Computed values

Ba2AuBi (Fm-3m, No. 225), keeping the Ba2AuSb lattice | SCAN | calculated smallest direct gap: 0.945 eV
Bi2Se2Te (R3m, No. 160) | HSE06+D3(BJ) | calculated smallest direct gap: 0.492 eV | energy relative to the R-3m structure: -41.47 meV/atom [experiment: Bi2Se2Te (alloy, R-3m): band gap 0.25 eV (ARPES at 10-80 K)]
In2Ga2AlN5 (R3m, No. 160) | hybrid DFT (HSE06) | calculated smallest direct gap: 1.606 eV
Hf3ZrO8 (C2/m) | HSEsol | calculated smallest direct gap: 5.277 eV
ordered AlP0.5Sb0.5 (1 1 0) surface (I-42d, No. 122), 8.2 Å thick | HSE12 | calculated smallest direct gap: 2.044 eV
CsAgS (P6_3/mmc, No. 194) | r2SCAN+D3(BJ) | calculated smallest direct gap: 0.897 eV
SrMoS4 (I4_1/amd, No. 141), ε_biax = +4.5% in the (001) plane, all other strains zero | DFT (PBEsol) | calculated smallest direct gap: 1.161 eV
K4Au2PBi (Amm2), +2% uniaxial strain along [100] | DD-r2SCANH | calculated smallest direct gap: 1.857 eV
KNaBaSn (F-43m, No. 216) | LC-ωPBE | calculated smallest direct gap: 5.058 eV
CaO (P6_3/mmc, No. 194), -0.75% (0001) biaxial strain | HISS | calculated smallest direct gap: 6.021 eV [experiment: unstrained CaO (NaCl type, Fm-3m): smallest direct gap 6.88 eV (single crystal, 2 K, direct gap at X point)]